DFT results

crystal; space group; system; experimental value; theory; remark; result
trigonal ordered In₀.₃₇₅Ga₀.₆₂₅Sb; P3m1; -; -; HSE06 hybrid DFT; -; calculated bandgap energy 0.18 eV
3C-SiC; F-43m; -; -; r2SCAN with spin–orbit coupling; -; intrinsic Seebeck coefficient at 900 K -363 μV/K
hexagonal lanthanum copper tin selenide La₃CuSnSe₇; P6₃; -4.5% uniaxial strain along [11-20]; -; r2SCAN meta-GGA; -; lowest ω_opt(Γ) (< 0 if imaginary) 19.26 1/cm
monoclinic RbSiH₂; C2; -; -; DFT (PBEsol); -; bulk modulus K 10 GPa
monoclinic Au₂Cu intermetallic; C2/m; -; -; r2SCAN meta-GGA; -; "unit cell dimension a 4.076 angstrom; unit-cell edge length b 4.083 angstrom; c lattice constant 5.955 angstrom; density 16.27 g/cm³; mean NN distance 2.668 angstrom; mean Cu–neighbor distance (12 nearest neighbors) 2.745 angstrom"
monoclinic magnesium zinc cobalt oxide MgZn₄Co₆O₁₆; Cm; -; -; r2SCAN+U; -; CBM effective mass 2.80 m_e
monoclinic Mg₄Pd₂Ga₅ intermetallic; P2/m; -; -; r2SCAN meta-GGA; metallic, and in good metals electrons carry most of the heat; "ratio of bulk modulus to shear modulus 2.17; P-wave velocity VP 4.43 km s⁻¹; transverse sound velocity 2.37 km s⁻¹; average sound velocity 2.65 km s⁻¹; characteristic Debye temperature Θ 303 K; amorphous limit of the lattice thermal conductivity 0.76 W/m·K"
hexagonal WO₃; P6/mmm; +2% biaxial strain in the (11-20) plane; WO3 (hexagonal, P6/mmm): band gap = 2.74 eV (nanostructure, UV-vis diffuse reflectance); LAK; -; calculated bandgap energy 1.09 eV